When Y substituting for Ta in Ta4N5 (I4/m) (1 in 16) is calculated with MACE-MPA-0 (machine-learned potential), the substitution energy is -0.7 eV.
When Li3Pb (Fm-3m) is calculated with PBEsol + spin-orbit coupling, the superconducting gap is 0.077 meV, the London penetration depth is 49 nm, the coherence length is 1300 nm, the Sommerfeld coefficient with phonon enhancement is 4.4 mJ/(K² mol of formula units), the states of both spins at Fermi level is 0.32 per eV per atom and the plasma energy is 4.8 eV.
We ran r2SCAN+rVV10 on MgCdI4 (P-3m1) and found that its volume is 35 Å³ per atom.
When interstitial H in Rb2PdF6 (Fm-3m) is calculated with HSE06, the transition level above valence band (+1/0) is 2.19 eV, the transition level below conduction band (+1/0) is 2.42 eV, the transition level above valence band (0/-1) is 3.55 eV and the transition level below conduction band (0/-1) is 1.06 eV.
We ran r2SCAN + spin-orbit coupling on valence-band holes in La6MoO12 (R-3) (remark: The holes are so heavy that they may hop rather than move in bands, which the calculation assumes) and found that its Seebeck coefficient at 300 K (doping 1e+18 per cm³) is 793 μV/K, its Seebeck coefficient at 300 K (doping 1e+19 per cm³) is 595 μV/K, its Seebeck coefficient at 300 K (doping 1e+20 per cm³) is 396 μV/K and its Seebeck coefficient at 300 K (doping 1e+21 per cm³) is 198 μV/K.
When Ag2Au8Sn (C2/m) is calculated with r²SCAN, the elastic constant (C46) is 0.5 GPa.
We ran r²SCAN on YPt6Ga4 (P-6m2) (remark: metallic, and in good metals electrons carry most of the heat) and found that its bulk over shear modulus is 3.94, its longitudinal sound speed is 4.15 km/s, its transverse sound speed is 1.80 km/s, its mean sound speed is 2.04 km/s, its Debye temperature is 239 K and its minimum lattice thermal conductivity is 0.67 W/(m K).
We ran r²SCAN on Fe3Al (Pm-3n) and found that its formation energy is -0.1 eV per atom. As measured, Fe3Al (Fm-3m) has a formation enthalpy of -78 kJ/mol (assessed experimental data).
When K6F4BrCl (C2/m) is calculated with LDA (remark: doubtful: it includes the strain energy of another functional's geometry), the formation energy is -2.6 eV per atom.
When K2AgLaCl6 (P21/c) is calculated with r2SCAN + spin-orbit coupling, the valence spin splitting is 0.00 meV, the valence spin splitting coefficient α is 0.00 eV Å, the conduction spin splitting is 0.00 meV and the conduction spin splitting coefficient α is 0.00 eV Å.
We ran r²SCAN on CrNbWN3 (P3m1) (remark: not the ground state; doubtful) and found that its density is 10.51 g/cm³, its mean distance to the nearest neighbour is 2.122 Å, its lattice constant a is 2.859 Å, its lattice constant c is 8.277 Å and its mean distance from the Nb site to its 6 nearest neighbours is 2.221 Å.
When Ag2ZnIn2S5 (Cm) is calculated with r²SCAN, the volume is 23 Å³ per atom.
When Hf4C3N (Pm-3m) is calculated with PBEsol + spin-orbit coupling, the superconducting gap is 0.015 meV, the London penetration depth is 46 nm, the coherence length is 8100 nm, the Sommerfeld coefficient with phonon enhancement is 4.6 mJ/(K² mol of formula units), the states of both spins at Fermi level is 0.18 per eV per atom and the plasma energy is 5.0 eV.
When B2 AuZn (Pm-3m) is calculated with r²SCAN, the resistivity rise at 300 K is 0.34 % per K, the resistivity at 77 K is 2.5 μΩ cm, the resistivity of 8nm wire along best of three axes at 300 K is 22 μΩ cm, the current weighted mean free path at 300 K is 9.2 nm, the Drude lifetime at 300 K is 5.0 fs and the electronic thermal conductivity by Wiedemann Franz at 300 K is 70 W/(m K).
We ran r²SCAN on HfBeB (P-6m2) and found that its unscreened plasma energy of free electrons is 6.02 eV, its least unscreened plasma energy over polarisations is 5.72 eV, its plasmonic quality −ε1/ε2 at 633 nm is 0.51, its sunlight absorbed by an opaque piece is 42 % and its daylight through a 10 nm film is 43 %.
We ran r²SCAN on CrB-type NiB and found that its cohesive energy is 5.67 eV per atom.
When gallium on the germanium site in Cs2GeCl6 (Fm-3m) (at the chemical potential limit most favorable to the defect) is calculated with r2SCAN+rVV10 with HSE06 band edges, the formation energy with Fermi level in mid gap is 1.30 eV.
We ran r2SCAN+rVV10 on SnSiSe3 (P-31m) and found that its layer thickness between outermost nuclei is 3.67 Å, its layer strain when freed is 0.0 %, its layer spacing in the crystal is 6.76 Å and its shortest contact between layers is 3.76 Å.
When PbMn5Cl12 (C2/m) is calculated with r2SCAN+U+rVV10, the sizes of spin moments (with spin-orbit coupling, Mn) is 4.51 μB and the net spin moment (with spin-orbit coupling) is 5.00 μB per formula unit.
When Ca2PdCu4Ga3 (P-4m2) is calculated with r²SCAN, the electrons per atom (filled shells, Ga 4p) is 2.8 and the band centre from the Fermi level (filled shells, Ga 4p) is -2.62 eV.
We ran r2SCAN+rVV10 on GdNbSiN4 (C2/c) and found that its density is 5.83 g/cm³, its energy above competing phases is 99 meV/atom and its cohesive energy is 6.41 eV/atom.
We ran r2SCAN+rVV10 shifted to the HSE06 gap on Cs2CuSb (Cmcm) and found that its refractive index at 589 nm (along a) is 2.94, its refractive index at 589 nm (along b) is 3.51 and its refractive index at 589 nm (along c) is 4.11.
We ran r²SCAN on TiTaCu2Ge4 (P4mm) and found that its resistivity at 300 K is 18 μΩ cm.
When Tl2TmYS4 (P2/m) is calculated with r2SCAN+rVV10, the band centre from the valence band top (filled shells, S 3p) is -2.65 eV.